DFT results

[r2SCAN+rVV10] hexagonal Ca2Cu2Br (P63/mmc): enthalpy of formation = -0.76 eV/atom
[r2SCAN+rVV10] K6Au2SiO4 (F-43m): enthalpy of formation = -1.38 eV/atom
[LDA] CsTlSnF6 (P3m1) (remark: doubtful: it includes the strain energy of another functional's geometry): enthalpy of formation = -2.64 eV/atom
[PBE] tetragonal NaZn4Sb3 (P4/mmm): enthalpy of formation = -0.07 eV/atom
[PBE] MgCd3S2Se2 (P3m1): enthalpy of formation = -0.78 eV/atom
[r2SCAN] monoclinic Tl2Cd2Te3 (C2/m): enthalpy of formation = -0.43 eV/atom
[r2SCAN] tetragonal RaGa2O4 (I-4): enthalpy of formation = -2.35 eV/atom
[r2SCAN+U+rVV10] triclinic tungsten tetrachloride (WCl4) (P-1): enthalpy of formation = -0.97 eV/atom; vs lab value: WCl4 (rhombohedral): formation enthalpy = -0.9193 eV/atom (298 K)
[r2SCAN] NaN3 (P-6m2): enthalpy of formation = -0.10 eV/atom; vs lab value: NaN3 (R-3m): formation enthalpy = 21.71 kJ/mol, or 0.05625 eV/atom (298 K)
[PBE] tetragonal LuOs2Si2 (I4/mmm): enthalpy of formation = -0.66 eV/atom
[PBEsol] orthorhombic TiVSi4 (F222): enthalpy of formation = -0.62 eV/atom
[r2SCAN] trigonal potassium hexafluorostannate (K2SnF6) (P31c): enthalpy of formation = -2.97 eV/atom
[r2SCAN] tetragonal BiScO4 (I41md): enthalpy of formation = -2.12 eV/atom
[r2SCAN] KAu3Te2 (C2/m): enthalpy of formation = -0.33 eV/atom
[r2SCAN+rVV10] RbAuSnTe3 (P4cc): enthalpy of formation = -0.50 eV/atom
[r2SCAN] triclinic H5P3O10 (P1): enthalpy of formation = -1.74 eV/atom
[PBE] Dy4Au9In3 (Pm-3m), no spin: enthalpy of formation = -0.71 eV/atom
[r2SCAN] triclinic triarsenic acid (H5As3O10) (P1): enthalpy of formation = -1.13 eV/atom; vs lab value: (As2O5)3(H2O)5 (phase not stated): formation enthalpy = -4248.4 kJ/mol (298 K)
[HSE06] IrPS (P213): enthalpy of formation = -0.95 eV/atom
[r2SCAN] monoclinic KCoSi2O6 (C2/c), spin-unpolarized: enthalpy of formation = -2.36 eV/atom
[r2SCAN+U] monoclinic MnTaO4 (P21/c): enthalpy of formation = -2.70 eV/atom
[r2SCAN] Ba3Ag2 (I4/mmm): enthalpy of formation = -0.19 eV/atom
[r2SCAN] trigonal Li5TlB4 (P-3m1): enthalpy of formation = -0.15 eV/atom
[TPSS] W3Ni (Pm-3m): enthalpy of formation = 0.20 eV/atom
[r2SCAN] hexagonal BiHf4Te3 (P-6m2): enthalpy of formation = -0.51 eV/atom
[r2SCAN] fcc vanadium dihydride: enthalpy of formation = -0.24 eV/atom
[r2SCAN] trigonal CdZn4S5 (P3m1): enthalpy of formation = -0.92 eV/atom
[r2SCAN+U] orthorhombic K2CuMnF6 (Cmmm): enthalpy of formation = -2.72 eV/atom
[PBE] hexagonal KNbSe2 (P63/mmc): enthalpy of formation = -1.00 eV/atom
[PET-OMAD-S (machine-learned potential)] TiCu (P3m1): enthalpy of formation = 0.06 eV/atom; vs lab value: TiCu (P4/nmm): formation enthalpy = -22.25 kJ/mol (calorimetry)
[PBEsol] hexagonal YSc3B8 (P6/mmm): enthalpy of formation = -0.80 eV/atom
[r2SCAN+U] cubic Ba2PdMoO6 (Fm-3m): enthalpy of formation = -2.28 eV/atom